First-principles data

As measured, unstrained MgTe (P63mc) has a volume of 33.00 Å³/atom (diffraction).
Q: What does HSE12s give for wurtzite magnesium telluride (-1.5% biaxial strain in the (0001) plane)?
A: The cell volume per atom is 32.9 Å³ per atom.

Q: What does r2SCAN+U+rVV10 give for CrCl3 in C2/m (at 300 K)?
A: The third-order force as a percentage of the second-order force for classical thermal displacements is 16, the percentage of the inverse lifetime of heat-carrying phonons due to four-phonon collisions is 8 and the off-diagonal contribution to lattice thermal conductivity in percent is 2.

Q: What does r2SCAN give for CoCN2 in P63/mmc?
A: The calculated energy band gap is 0.93 eV.

Q: What does r2SCAN+rVV10 give for Rb2TlTeS in P21/m?
A: The cell volume per atom is 35.8 Å³ per atom.

Q: What does r2SCAN+U give for Sn2NpTlI8 in P2/m, monoclinic?
A: The magnetization is 0.086 T.

Task: estimate the r2SCAN result for Ga2Pt4Ca3 in C2/m, monoclinic.
Answer: bulk modulus B0 88 GPa

Q: What does r2SCAN+U give for TaMn2Sr3O9 in P-3m1, trigonal?
A: The elastic constant C11 is 320 GPa, the elastic constant C12 is 103 GPa, the elastic constant C13 is 102 GPa, the elastic constant C33 is 322 GPa, the elastic constant C44 is 108 GPa and the elastic constant C14 is 2.2 GPa.

Q: What does PBEsol give for a (100) film of HfWTi2O8 (about 10 Å thick ({100} on the underlying tetragonal axes), with Se for the outermost O)?
A: The N(E) within ~0.2 eV of EF is 0.386 states/eV per atom, the spin polarisation in the vicinity of the Fermi level is 30.57 % and the maximum local spin moment is 0.700 μB.